First-principles data

crystal, space group, case, method, remark, result, lab value
Ca2PtSn3, Fmmm, -, DFT (r2SCAN), -, states at Fermi level with spin-orbit coupling 0.36 per eV per atom, -
YHg3, P63/mmc, -, DFT (r2SCAN), -, electron phonon coupling lambda 0.60; three lowest branches share of lambda 24 %; superconducting temperature 1.1 K; superconducting temperature anisotropic 1.1 K; superconducting temperature by McMillan's formula 1.2 K; superconducting temperature by Allen and Dynes formula 1.2 K, "superconducting temperature 1 K (give or take 0.1, from the specific heat, on single crystals)"
ST12 Ge, -, sheared by +3.38% between the [110] and [001] axes, DFT (r2SCAN), -, energy relative to the unstrained cell 4.211 meV/atom; shear stress 1.906 GPa, -
Na3NpTi2Te6, C2/m, -, hybrid DFT (HSE06), -, calculated band gap 0.67 eV, -
BaGe4O9, P321, calculated at 300 K, DFT (r2SCAN), -, median free path (heat carriers) 27 nm; median speed (heat carriers) 2.3 km/s; median lifetime (heat carriers) 8.7 ps, -
Nb2Pt3, Immm, -, DFT (r2SCAN), -, states at the Fermi level per eV per atom of its element (Nb 4d) 0.84; states at the Fermi level per eV per atom of its element (Pt 5d) 0.27, -
Ge3Se4, C2/m, "(110) surface, 14.3 Å film", DFT (LDA), -, calculated band gap 0.00 eV, -
Pu2C3-type Y2C3, -, -, DFT (r2SCAN), -, interband ε2 (0.5 eV) 47; interband ε2 (0.75 eV) 50; interband ε2 (1 eV) 46; interband ε2 (1.25 eV) 30; interband ε2 (1.5 eV) 30; interband ε2 (2 eV) 9.1, -
Pt2CuIn, P4/mmm, -, r2SCAN with the coupling to phonons, -, Sommerfeld coefficient γ in r2SCAN 2.78 mJ/(mol K²), -
orthorhombic Sn2S3(101) on a cubic SiGe(110) substrate, -, -, r2SCAN+rVV10 with HSE06 band edges, -, valence offset (film less substrate) -0.74 eV; conduction offset (film less substrate) -0.52 eV, -
cubic LaH2(111) on top of hexagonal ScB2(10-11), -, -, r2SCAN+rVV10, -, work of separation 1.71 J/m²; shortest distance across 2.04 Å; contact potential -1.26 eV, -
beta-ZrSi, -, electrons as charge carriers, r2SCAN + spin-orbit coupling, "The undoped crystal's own electrons and holes change the coefficient by 10 μV/K or more up to 10²¹ per cm³ at 300 K, up to 10²¹ at 600 K and up to 10²¹ at 900 K, and the second set's often at heavier doping and lower temperature too. Those values hang on the overlap, and on giving electrons and holes the same relaxation time. HSE06 gives these bands no gap", highest power factor over relaxation time (300 K) 3.7 ×10¹⁰ W/(m K² s); highest power factor over relaxation time (600 K) 14 ×10¹⁰ W/(m K² s); highest power factor over relaxation time (900 K) 30 ×10¹⁰ W/(m K² s), -
CsCuHfTe3, Cmcm, -, r2SCAN+rVV10, -, magnetic moment 0.00 μB/atom, -
LaRhGeSi, P21/m, -, DFT (r2SCAN), -, interband ε2 (3 eV) 14; interband ε2 (5 eV) 8.3, -
Ba3Pd3Sn, Cmcm, -, DFT (r2SCAN), -, interband ε2 (0.5 eV) 68; interband ε2 (0.75 eV) 36; interband ε2 (1 eV) 24; interband ε2 (1.25 eV) 19; interband ε2 (1.5 eV) 17; interband ε2 (2 eV) 11, -
LaScMg2Ag4, R-3m, -, DFT (r2SCAN), -, states at the Fermi level 0.78 per eV per atom, -